Calculated properties

With r2SCAN+rVV10, we obtain for Se2S [No. 5] (temperature: 600 K) a frequency below which heat is carried in 100 nm grains (50%) of 45 cm-1 and a frequency below which heat is carried in 100 nm grains (90%) of 103 cm-1.
With rev-vdW-DF2, we obtain for YNiAl3 (010) [No. 62] (6.0 Å thick layer) (remark: doubtful: it includes the strain energy of another functional's geometry) a surface energy of 1.7 J/m2.
With PET-MAD-S 1.6+D3(BJ) (machine-learned potential), we obtain for Na3TeF [No. 221] a volume of 19 Å³/atom.
With r2SCAN, we obtain for BaAg2GeS4 [No. 121] an electrons per atom (filled shells, Ge 4p) of 2.2, an electrons per atom (filled shells, S 3p) of 4.9 and a band centre from the valence band top (filled shells, S 3p) of -3.41 eV.
Calculations on SrRu2Ga5 [No. 71] with r2SCAN yield a width of hyperbolic range of 0.00 eV and a mean interband ε2 from 800 to 2500 nm of 37.
Calculations on YbPdGa2 [No. 63] with r2SCAN yield a vibrational free energy (50 K) of 22 meV/atom, a vibrational free energy (100 K) of 16 meV/atom, a vibrational free energy (200 K) of -10 meV/atom, a vibrational free energy (298 K) of -47 meV/atom, a vibrational free energy (600 K) of -205 meV/atom and a vibrational free energy (1000 K) of -475 meV/atom.
Calculations on Ti3Rh2Ir [No. 123] with r2SCAN yield a field gradient Vzz (Rh) of 4.93 ×10²¹ V/m² and a field gradient's asymmetry (Rh) of 0.00.
Calculations on carbon impurity on the Si site at an abrupt Si(001)/SiO2 interface (sheet concentration of 1.69×10¹⁴ atoms/cm²) with r2SCAN (remark: an idealized interface; this method failed its lab check) yield a segregation energy (from the interior of Si) of -0.86 eV and a potential step from the dopant (rise of SiO2's bands against Si's) of -0.05 eV.
Calculations on O-site N in Ba3(PO4)2 [No. 166] (18h site at (0.15, 0.85, 0.57)) with r2SCAN with HSE06 band edges yield a zero phonon line (electron capture at charge 0) of 4.18 eV, a relaxation energy (electron capture at charge 0) of 1.19 eV, a mean phonon energy (electron capture at charge 0) of 73 meV, a lower bound on the Huang Rhys factor (electron capture at charge 0) of 16.2, a classical barrier to nonradiative capture (electron capture at charge 0) of 1.89 eV and an emission peak if radiative (electron capture at charge 0) of 2.99 eV.
With r2SCAN+U, we obtain for CrSnAsO6 [No. 149] a bulk modulus of 222 GPa.
With r2SCAN+rVV10, we obtain for RbAmGeS4 [No. 4] a hole mass (along b) of 1.9 m_e and a hole mass (along a) of 26 m_e.
When YAuGe (P63mc) is measured, the Debye temperature is 289 K (calorimetric, T^3 term of the low-temperature specific heat). With vdW-DF-cx, we obtain for YAuGe [No. 186] a longitudinal speed of sound of 4.14 km/s, a transverse speed of sound of 2.21 km/s and a Debye temperature of 268 K.
Calculations on V3Te4Se2 [No. 12] with r2SCAN+rVV10 yield an electrons per atom (filled shells, V 3d) of 3.9, a band centre from the Fermi level (filled shells, V 3d) of -1.78 eV, an electrons per atom (filled shells, Te 5s) of 1.9, a band centre from the Fermi level (filled shells, Te 5s) of -11.22 eV, an electrons per atom (filled shells, Te 5p) of 4.3 and a band centre from the Fermi level (filled shells, Te 5p) of -2.87 eV.
With PBEsol, we obtain for TaNbCo2Si2 [No. 115] (biaxial ε∥ = -0.75%, (001) plane) a lowest optical phonon at the zone centre (negative if imaginary) of 150.5 cm⁻¹.
With r2SCAN+U, we obtain for Pb2V5O12 [No. 13] a distance to the next valence band of its spin of 0.00 eV.
Calculations on Hg-site Tl in Hg3AsS4Br [No. 186] (1/12 substitution) with r2SCAN+D4 yield a substitution energy of 0.4 eV.
With r2SCAN, we obtain for Na4Ag2AsP [No. 38] a field gradient Vzz (Ag) of -20.8 ×10²¹ V/m², a field gradient's asymmetry (Ag) of 0.35, a field gradient Vzz (As) of -5.40 ×10²¹ V/m², a field gradient's asymmetry (As) of 0.57, a quadrupole coupling size (As) of 40.6 MHz and a highest NQR line (As) of 21.4 MHz.
With PBEsol, we obtain for Ag2TiF6 [P-31m] a calculated band gap of 2.3 eV.
With r2SCAN+rVV10, we obtain for the Pb(111)–monolayer ZrS2 interface a unrelaxed work of separation of 0.528 J/m², a spacing of 3.02 Å, a work function of the contact of 3.90 eV and a change of vacuum level on adding the sheet of 1.36 eV.
With r2SCAN+SOC, we obtain for holes in Ca3CrN4 [No. 62] a Seebeck coefficient at 900 K (doping 1e+18 per cm³) of 734 μV/K, a Seebeck coefficient at 900 K (doping 1e+19 per cm³) of 535 μV/K, a Seebeck coefficient at 900 K (doping 1e+20 per cm³) of 338 μV/K and a Seebeck coefficient at 900 K (doping 1e+21 per cm³) of 152 μV/K.
With r2SCAN+rVV10, we obtain for InGaSe3 [Cmc21] a hole mass (along b) of 0.46 m_e, a hole mass (along a) of 0.95 m_e and a hole mass (along c) of 2.0 m_e.
With r2SCAN, we obtain for TiNb4Mn5 [No. 123] a resistivity at 300 K (a) of 5.6 μΩ cm and a resistivity at 300 K (c) of 7.1 μΩ cm.
Calculations on BaCaMgIn [F-43m] with r2SCAN yield an elastic constant (C11) of 36.2 GPa, an elastic constant (C12) of 21.0 GPa and an elastic constant (C44) of 25.7 GPa.
With r2SCAN+U, we obtain for Ba2YCo2F11 [P32] an energy above hull of 69 meV/atom and a density of 4.93 g/cm³.
With r2SCAN+rVV10 with HSE06 band edges, we obtain for a Te vacancy in Cd4ZnTe5 [No. 160] (3a site (0, 0, 0.15), most favorable growth conditions for the defect) (remark: further charges may be stable) a formation energy with Fermi level at valence band top (charge +2) of 0.26 eV, a formation energy with Fermi level at valence band top (charge +1) of 1.65 eV, a formation energy with Fermi level at valence band top (charge 0) of 1.90 eV, a formation energy with Fermi level at valence band top (charge -1) of 3.46 eV and a formation energy with Fermi level at valence band top (charge -2) of 5.05 eV.
With r2SCAN+rVV10, we obtain for Pnnm NiSb2(010) on F-43m SiC(110) (remark: this method failed a lab check: work of separation) a work of separation of 2.08 J/m².
With rev-vdW-DF2, we obtain for ZrMo2 Laves phase a net moment of 0.0 μB/atom.
Calculations on Ta3Ir5 [No. 38] (at p = 6 GPa) with r2SCAN (remark: without LO-TO splitting) yield a top optical phonon of 220 cm-1.
With r2SCAN+rVV10, we obtain for Cmc21 Al4CO4(110) on P63/mmc MoTe2(0001) a work of separation of 0.285 J/m², a shortest distance across of 2.82 Å and an interface dipole of 0.518 eV.
Calculations on a neutral P vacancy (site 5 of 7) in Ga6Al2NP7 [No. 6] (32-atom cell, chemical potentials of the pure elements) with rMS-RPBEl (remark: doubtful: it includes the strain energy of another functional's geometry) yield a defect formation energy of 3.0 eV.
With PBEsol, we obtain for Zr4Ir2Co [No. 166] a volume of 19 Å³/atom.
With r2SCAN, we obtain for Fe3CoAl4 [No. 139] a volume of 12 Å³/atom.